Simulation summary

tetragonal titanium trialuminide (001)/tetragonal germanium dioxide (100) stack by r2SCAN+rVV10 → minimum atom–atom distance between film and substrate 1.77 Å, interface dipole potential step ΔV -1.37 eV
Al4Tc (Cm, No. 8) by r²SCAN → average energy of a set of vacancies 0.50 eV
CrOHCl2 (Fddd, No. 70) by r2SCAN+U → maximal altermagnetic spin-splitting energy 0.20 eV, average AM spin splitting 0.039 eV, E(lowest non-altermagnetic order) − E(lowest altermagnetic order) 2.7 meV per magnetic atom
NiTaZrSi3 (Amm2, No. 38) by r2SCAN-L → ΔH_f -0.40 eV/atom
YUS4 (C2/m) by r2SCAN+rVV10 → ΔH_f -1.86 eV/atom
Co2Fe2Y (I4/mmm, No. 139) by r²SCAN → magnetisation μ_0M 1.19 T, P(E_F) -30 %
hexagonal zinc oxide (0001)A/trigonal samarium oxysulfide (0001) interface by r2SCAN+rVV10 with HSE06 band edges (remark: 4f levels left out) → valence band offset ΔE_v (positive if lower in Sm2O2S) -0.15 eV, conduction band offset ΔE_c (positive if lower in Sm2O2S) -1.57 eV
ScYSbTe (R3m, No. 160) by r2SCAN+rVV10 → log-log slope of magnetic moment versus volume 1.46, inverse volume compressibility 66.5 GPa
dimagnesium germanide (P-62m, No. 189) by r²SCAN → mean imaginary dielectric constant ε₂ due to interband transitions at wavelengths of 800 to 2500 nm 7.4
MnTiGe2 (Pbam, No. 55) by r²SCAN → net magnetization 0.00 μ_B/atom
tetragonal Nb5Se4(100) on cubic cadmium selenide (110) by r2SCAN+rVV10 with HSE06 band edges (remark: this method failed a lab check: a barrier's change between two metals on one substrate) → Φ_Bn -0.29 eV, Φ_Bp 1.68 eV
HfPbCl6 (P-31c, No. 163) by r2SCAN shifted to the HSE06 gap+SOC → refractive index in the long-wavelength limit 1.91, optical dielectric constant 3.66, RI at 589 nm 1.97, Δn(λ → ∞) 0.092, birefringence value (Δn) at λ = 589 nm 0.110, Abbe number V_d 21
weberite FeNiNa2F7, In atom occupying a Ni lattice site, 1 in 4 by HSE (remark: not the ground state) → computed largest spacing between adjacent energy levels near the Fermi level 3.114 eV, computed energy gap between occupied and unoccupied states 0.000 eV, total spin magnetic moment of the cell 25 μB, largest atomic spin magnetic moment 4.132 μB
Ag5Ir2La4 (P2/m, No. 10) by r²SCAN → resistivity × MFP, worst axis 43.2 ×10⁻¹⁶ Ω m²
BaSnO3 (Imma) by vdW-DF-cx → average volume per atom 14.1 Å^3/atom; vs expt.: BaSnO3 (Pm-3m): volume = 13.87 Å³/atom (diffraction)
TaO2I (Cmcm, No. 63), at 300 K by r2SCAN+rVV10 → median group velocity of heat-carrying phonons along the direction of highest thermal conductivity 4.2 km s⁻¹, median lifetime of heat-carrying phonons along the direction of highest thermal conductivity 7.0 ps
U2YRb3Se6 (C2/m, No. 12) by r2SCAN+rVV10 → energy above the convex hull 3 meV per atom, cohesive energy 4.68 eV/atom, density 5.68 g/cc
CuRhIrSc3 (C2/m, No. 12) by SOGGA → N(E) within ~0.4 eV of E_F 0.571 states/eV per atom
ZnMgS2 (Pmn21, No. 31) by r²SCAN → Mg RMS displacement per axis at 0 K 0.059 Å, Zn RMS displacement per axis at 0 K 0.048 Å, S RMS displacement per axis at 0 K 0.052 Å
Sn3GaMg2 (P4/mmm, No. 123) by r²SCAN → average volume per atom 23.4 Å^3/atom
cubic BAs (F-43m), Si on As's site next to a vacancy of B by HSE → binding energy for p-type limit, E_F = E_v (positive = bound) 1.05 eV, binding energy for E_F = E_v + E_g/2 (positive = bound) 0.24 eV, binding energy for n-type limit, E_F = E_c (positive = bound) -0.85 eV, binding energy for neutral pair from neutral constituents (positive = bound) 1.05 eV
InGaZnO glass (atomic ratio In:Ga:Zn:O = 14.3:14.3:14.3:57.1), Co atom occupying a Ga site by HSE (remark: this method missed its lab check; a learned potential made the glass) → spread (1σ) across sites of the vertical defect level above E_v for charge +1 to 0 0.16 eV, spread (1σ) across sites of the vertical defect level above E_v for charge 0 to +1 0.21 eV, spread (1σ) across sites of the vertical defect level above E_v for charge -1 to 0 0.20 eV
CdRu on amorphous ZrO2 by r2SCAN with HSE06 band edges (remark: a learned potential made the glass; doubtful) → Φ_Bp 4.027 eV
Pd2Te3 (R-3m, No. 166) by rev-vdW-DF2 → net magnetization 0.00 μ_B/atom
Nb4Ta (I4/m, No. 87) by MACE-MPA-0 (machine-learned potential) → average volume per atom 18.3 Å^3/atom
Li8PtO6 (R-3) by r²SCAN → phonon cutoff frequency 770 cm^-1, highest Γ-point LO phonon wavenumber 770 cm^-1, average phonon frequency 421 cm^-1, Debye temperature from the first moment of the phonon density of states 807 K, maximum phonon gap 0 cm^-1, vibrational energy at 0 K 78.3 meV per atom
BaHSI (P63mc) by r²SCAN (remark: doubtful) → hole effective mass (harmonic mean over directions) 2.724 m_e
LaTi0.75Rh0.25O3 (Pnma), random alloy by r2SCAN+U → mixing energy -19.9 meV per atom, mixing enthalpy interaction parameter -0.529 eV per shared site, net spin moment m_s 0.00 μ_B/atom, density 6.47 g/cc, relative excess volume V^E/V_Vegard 1.4 %
melilite-type dicalcium magnesium disilicate by r²SCAN (remark: signs depend on the cell's orientation) → piezoelectric constant d14 5.2 pC/N, piezoelectric constant d36 -2.8 pC/N
IrSn2Si (P21/c) by r²SCAN → density 9.32 g/cc, energy above the lowest-energy combination of other phases 160 meV per atom, cohesive energy 4.79 eV/atom, N(E_F) 0.32 per eV per atom
Pd2PtY3Mg3 (10-10) surface (P-62m, No. 189), 19.0 Å film by GGA-PBEsol → N(E) within ~0.2 eV of E_F 0.785 states/eV per atom
AuCu2Zn (I-4m2) by WC → computed band gap E_g 0.00 eV